a hybrid's calculation of manganese's light (HSE06 ΔSCF on r2SCAN+U's structure, scaled to measurement) gives Ca3(CN2)S2 [C2/m] an energy of Mn²⁺'s emission of 2.05 eV.
a hybrid's calculation of manganese's light (HSE06 ΔSCF on r2SCAN+U's structure, scaled to measurement) predicts that thallium magnesium chloride (TlMgCl₃) [#62] has an energy of Mn²⁺'s emission of 1.95 eV.
a hybrid's calculation of manganese's light (HSE06 ΔSCF on r2SCAN+U's structure, scaled to measurement) gives hexagonal lithium cadmium borate an energy of Mn²⁺'s emission of 1.78 eV.